Calculated properties

According to r2SCAN, Hf4NiP [No. 124] has a formation energy from the elements of -0.7 eV atom⁻¹. According to r2SCAN, Li2Sn2S3 [No. 12] has a formation energy from the elements of -0.9 eV atom⁻¹. At the r2SCAN level, La4Co3Ga16 [P4/mmm] shows a formation energy from the elements of -0.5 eV atom⁻¹. According to r2SCAN, Ba2CuZn3 [No. 69] has a formation energy from the elements of -0.1 eV atom⁻¹. At the r2SCAN level, Hg2Cd3SeS4 [Imm2] shows a formation energy from the elements of -0.6 eV atom⁻¹. At the r2SCAN level, Ca12MgPd5 [No. 71] shows a formation energy from the elements of -0.4 eV atom⁻¹. At the r2SCAN level, Be4WO7 [No. 216] shows a formation energy from the elements of -2.7 eV atom⁻¹. At the BEEF-vdW level, Sc4CS3 [No. 139] shows a formation energy from the elements of -1.6 eV atom⁻¹. In experiments on Na2SO3 (P-3), the formation enthalpy is -260.6 kcal/mol (hexagonal). At the r²SCAN+U+rVV10 level, Na2SO3 [No. 147] shows a formation energy from the elements of -1.9 eV atom⁻¹. At the r2SCAN level, CsAlAs2O7 [P-1] shows a formation energy from the elements of -2.0 eV atom⁻¹. According to PBEsol, Ca8PN4 [F-43m] has a formation energy from the elements of -0.8 eV atom⁻¹. At the HSE06 level, HgBeSe2 [No. 122] shows a formation energy from the elements of -0.6 eV atom⁻¹. According to LDA, Ti2Ni4ZnAl [No. 164] has a formation energy from the elements of -0.5 eV atom⁻¹. According to r2SCAN, Nb4N5 [No. 87] has a formation energy from the elements of -1.2 eV atom⁻¹. At the r²SCAN+rVV10 level, ZrNi2Cu [I-4m2] shows a formation energy from the elements of -0.3 eV atom⁻¹. According to r2SCAN, In5AlN4Sb2 [No. 156] has a formation energy from the elements of -0.2 eV atom⁻¹. According to r2SCAN, Hf5TaN6 [No. 12] has a formation energy from the elements of -1.7 eV atom⁻¹. At the r2SCAN level, In2WO3 [P-1] shows a formation energy from the elements of -1.5 eV atom⁻¹. At the PET-OMAD-S (machine-learned potential) level, Cs2PtC2 [No. 164] shows a formation energy from the elements of 0.0 eV atom⁻¹. At the r2SCAN level, Nb2VN3 [No. 194] shows a formation energy from the elements of -1.3 eV atom⁻¹. At the r2SCAN level, Ag4Au3In2 [No. 12] shows a formation energy from the elements of -0.1 eV atom⁻¹. At the r2SCAN level, Ga3P3N8 [No. 2] shows a formation energy from the elements of -0.6 eV atom⁻¹. As measured, AgNO2 (Imm2) has a formation enthalpy of -45.2 kJ/mol (at 298 K). At the r²SCAN+rVV10 level, AgNO2 [No. 5] shows a formation energy from the elements of -0.2 eV atom⁻¹. At the r2SCAN level, Cs2Au2Sn [No. 139] shows a formation energy from the elements of -0.3 eV atom⁻¹. According to PET-OMAD-S (machine-learned potential), LaPt2Pb2 [No. 129] has a formation energy from the elements of -0.5 eV atom⁻¹. When Pu5Si3 (I4/mcm) is measured, the formation enthalpy is -416 kJ/mol, or -0.5389 eV/atom (polycrystal, 298 K, exchange reactions). According to r2SCAN, Pu5Si3 [No. 140] has a formation energy from the elements of -0.6 eV atom⁻¹. At the N12 level, Tl2Al3P3S3 [No. 25] shows a formation energy from the elements of -0.3 eV atom⁻¹. According to r²SCANh, Na2FeAlO4 [No. 76] has a formation energy from the elements of -2.3 eV atom⁻¹. According to rVV10, TiAs2O6F2 [No. 164] has a formation energy from the elements of -1.9 eV atom⁻¹. According to MACE-MPA-0 (machine-learned potential), ZnHfS3 [No. 167] has a formation energy from the elements of -1.1 eV atom⁻¹. At the r²SCAN+U level, Sr2FeO4 [P21/c] shows a formation energy from the elements of -2.4 eV atom⁻¹. At the LDA level, Cs2CaCl2I2 [No. 139] (remark: doubtful: it includes the strain energy of another functional's geometry) shows a formation energy from the elements of -2.2 eV atom⁻¹.